Computed values

hexagonal La2O3 (space group P-3m1)
functional: DD-RSH-CAM+SOC
calculated band gap: 6.36 eV
experiment: band gap = 5.4 eV (single crystal, optical absorption edge)

GdPd$_{3}$B (space group Pm$\bar{3}$m, No. 221)
functional: PBEsol+DMFT
remark: 4f levels left out
calculated band gap: 0.00 eV

LiAcCu2As2 (space group P-3m1)
functional: r2SCAN
calculated band gap: 0.00 eV

MoZn (space group I4/mmm, No. 139), +2% biaxial strain in (100), no Poisson relaxation
functional: HSE06
calculated band gap: 0.00 eV

Y$_{2}$TiO$_{5}$ (space group Pnma, No. 62)
functional: DD-r2SCANH with spin-orbit coupling
calculated band gap: 4.47 eV

KLi$_{2}$As (space group Pmmn, No. 59)
functional: DD-RSH-CAM with spin-orbit coupling
calculated band gap: 1.85 eV

Y3PS6 (space group Cmc21)
functional: HSE06
calculated band gap: 2.43 eV

Ba$_{2}$Pd$_{6}$InGe (space group C2/m, No. 12)
functional: r2SCAN
calculated band gap: 0.00 eV